Computed values

With r²SCAN and r²SCAN+rVV10, we obtain for In₃PS₃ (space group Pmn2₁) a largest Pockels coefficient of 7.96 pm/V, a largest n3r of 127 pm/V and a largest n3r over the permittivity along the field of 8.63 pm/V.

With r2SCAN meta-GGA, we obtain for the (100) surface of RuB4 (space group Pmmn) a surface energy of 2.14 J/m2.

With r2SCAN meta-GGA, we obtain for Pd6Sn2P (space group P-62m) a reflectance (450 nm) of 52 %, a reflectance (550 nm) of 61 %, a reflectance (633 nm) of 62 % and a reflectance (650 nm) of 62 %.

Calculations on Tl6SeI4 (space group P4/mnc) with OFR2 yield a volume of 36.5 Å³/atom. Measurements on it find a volume of 37.04 Å³/atom (diffraction).

Calculations on Ti3Pd4P4 (space group Pm) with r2SCAN meta-GGA yield an absorption of a small sphere in water (400 to 700 nm) of 14 μm²/μm³ and an absorption of a small sphere in water (700 to 1350 nm) of 3.9 μm²/μm³.

With HSE06, on the structure from r²SCAN+rVV10, of the electrons alone, at long wavelengths, we obtain for CuAlSeS (space group Cc) a birefringence in HSE06 of 0.029 and a refractive index in HSE06 of 2.437.

Calculations on AgGa₂SrZn (space group I4̄m2) with PET-OMAD-S (machine-learned potential) yield a lowest optical phonon at the zone centre (negative if imaginary) of 51.92 cm⁻¹.

With r2SCAN meta-GGA, we obtain for BaO₆PtTe (space group P312) an electron Frohlich coupling of 3.75, an electron polaron binding of 158 meV, an electron polaron mass of 4.0 m_e, a hole Frohlich coupling of 6.45 and a mean longitudinal polar phonon of 41 meV.

With RPA+ on r²SCAN's orbitals, we obtain for interstitial iron (Feᵢ) diffusion in O₂Si (α-quartz, charge state +1, unpaired electrons: 3) (remark: this method missed its lab check) a migration barrier (along [0 0 1]) of 0.16 eV.

Calculations on Nb₅Pt₄Zn (space group P4/mmm) with r2SCAN meta-GGA yield a unscreened plasma energy of free electrons of 5.74 eV, a least unscreened plasma energy over polarisations of 3.92 eV, a lowest plasmon of 13.99 eV, a plasmonic quality −ε1/ε2 at 633 nm of 0.22, a sunlight absorbed by an opaque piece of 37 % and a daylight through a 10 nm film of 17 %.

Calculations on AsC₂PTi₄ (space group P6̄m2) (keeping the Ti₄C₂SbP lattice) with DFT (PBEsol) yield a resistivity from phonons at 300 K (in the basal plane) of 48.15 μΩ cm, a resistivity from phonons at 300 K (along c) of 48.73 μΩ cm, an electron-phonon coupling constant λ of 0.696 and an electrons' mean free path at 300 K of 2.991 nm.

Calculations on C₃Nb₄Si MAX phase with r²SCAN with the coupling to phonons yield a Sommerfeld coefficient γ in r2SCAN, with any correction for spin-orbit coupling of 14.55 mJ/(mol K²).

With r2SCAN meta-GGA, we obtain for Sn₂Sr₃Zn (space group Pnma) a field gradient Vzz (Zn) of 8.46 ×10²¹ V/m², a field gradient's asymmetry (Zn) of 0.07, a quadrupole coupling size (Zn) of 25.0 MHz and a highest NQR line (Zn) of 7.48 MHz.

With r²SCAN with HSE06 band edges, we obtain for a manganese-on-gallium substitution in GaLu₅S₉ (space group P1̄) a unpaired electrons (charge +1) of 3, a unpaired electrons (charge 0) of 4 and a unpaired electrons (charge -1) of 5.

With r²SCAN shifted to the HSE06 gap with spin–orbit coupling, we obtain for Fr2PbI2Cl2 (space group I4/mmm) a computed onset above band gap of 0.00 eV, an onset of direct absorption at 10 per μm of 3.38 eV, a direct absorption at 589 nm of 0.00 per μm and an efficiency of an ideal solar cell 0.5 μm thick by direct absorption of 17.5 %.

With DFT (PBEsol), we obtain for L12 Co₃Ta (+1.5% biaxial strain parallel to (001), zero out-of-plane strain) (remark: without LO-TO splitting) a highest zone-center phonon of 248 cm-1.

Calculations on C17H19N (space group P-1) with r²SCAN+rVV10 yield an energy above hull of 125 meV/atom, a cohesive energy of 4.92 eV/atom and a density of 1.24 g/cm³.

With r²SCAN+U, we obtain for Ca₂FeMgO₆ (space group C2/m) a states at the Fermi level of 0.41 per eV per atom.

Calculations on delafossite AgAlO₂ (space group R3̄m) with r2SCAN meta-GGA yield a compliances at 0 K (S11 + S12) of 2.63 1/TPa, a compliances at 0 K (S13) of -0.34 1/TPa and a compliances at 0 K (S33) of 2.12 1/TPa.

With r2SCAN meta-GGA, we obtain for Ca2Rh3CuAs4 (space group P-4m2) an electrons per atom (filled shells, As 4p) of 3.8 and a band centre from the Fermi level (filled shells, As 4p) of -4.05 eV.

Calculations on C₁₀Cl₆S₂ (space group Pc) with r²SCAN+rVV10 yield an electrons per atom (filled shells, C 2p) of 2.8, an electrons per atom (filled shells, S 3p) of 3.9, a band centre from the valence band top (filled shells, S 3p) of -4.42 eV, an electrons per atom (filled shells, Cl 3p) of 5.0 and a band centre from the valence band top (filled shells, Cl 3p) of -4.26 eV.

Calculations on electron carriers in CdF₆Sn (space group R3̄) with HSE06 with spin–orbit coupling yield a Seebeck coefficient at 600 K (doping 1e+18 per cm³) of -501 μV/K, a Seebeck coefficient at 600 K (doping 1e+19 per cm³) of -305 μV/K and a Seebeck coefficient at 600 K (doping 1e+20 per cm³) of -129 μV/K.

With r²SCAN+U, we obtain for Bi₂Fe₄O₉ (space group Pbam) an electrons per atom (filled shells, Bi 6s) of 1.7, a band centre from the valence band top (filled shells, Bi 6s) of -8.30 eV, an electrons per atom (filled shells, Bi 6p) of 1.4, a band centre from the valence band top (filled shells, Bi 6p) of -3.42 eV, an electrons per atom (filled shells, Fe 3d) of 5.7 and a band centre from the valence band top (filled shells, Fe 3d) of -5.33 eV.

Calculations on HfNiO₄Zn (space group Imma) with r²SCAN+U yield an electrons per atom (filled shells, Zn 3d) of 9.9, a band centre from the valence band top (filled shells, Zn 3d) of -4.89 eV, an electrons per atom (filled shells, Ni 3d) of 8.2, a band centre from the valence band top (filled shells, Ni 3d) of -2.79 eV, an electrons per atom (filled shells, Hf 5d) of 1.7 and a band centre from the valence band top (filled shells, Hf 5d) of -4.28 eV.

Calculations on As₃Ge₃K (space group Pnma) (temperature: 600 K) with r²SCAN+rVV10 yield a cubic forces at classical thermal displacements percent of harmonic of 23, a four phonon percent of heat carrying phonons scattering of 18 and a tunnelling percent of conductivity of 12.

Calculations on BH₂P (space group P3m1) with r²SCAN+rVV10 yield a bulk modulus of 41 GPa.

With MACE-MPA-0+D3(BJ) (machine-learned potential), we obtain for KMg₄Sb₃ (space group R3̄m) (+3% biaxial strain parallel to (0001), zero out-of-plane strain) an energy relative to the unstrained cell of 13.48 meV/atom and a mean in-plane stress, positive in tension of 2.311 GPa.

Calculations on electron carriers in AgCd₂GaSe₄ (space group I4̄2m) with PBEsol on HSE06 bands yield a drift mobility at 300 K (a) of 1100 cm²/(V s) and a drift mobility at 300 K (c) of 1200 cm²/(V s).

With r²SCAN with HSE06 band edges, we obtain for HfGe₂ on top of ZnSe (001) (remark: this method failed a lab check: a barrier's change between two contacts on one III–V crystal; this method failed a lab check: a barrier's change between two nitrides or other such compounds on Si or Ge) an electron barrier of 1.06 eV and a hole barrier of 1.23 eV.

Calculations on Hf₃MnSc₃SeTe (space group P6̄) (AFM, alternating (101̄0) planes) with BEEF-vdW (remark: doubtful: it includes the strain energy of another functional's geometry) yield an energy relative to the ferromagnetic start of -38.79 meV per Mn atom.

With r²SCAN+rVV10, we obtain for F₃IO (space group P2₁2₁2₁) a bulk over shear modulus of 1.29, a longitudinal sound speed of 2.88 km/s, a transverse sound speed of 1.78 km/s, a mean sound speed of 1.96 km/s, a Debye temperature of 237 K and a minimum lattice thermal conductivity of 0.59 W/(m K).

Calculations on Al₃GeMg₃PdSn (space group P6̄) with HSE06 hybrid DFT yield a bulk modulus of 74 GPa.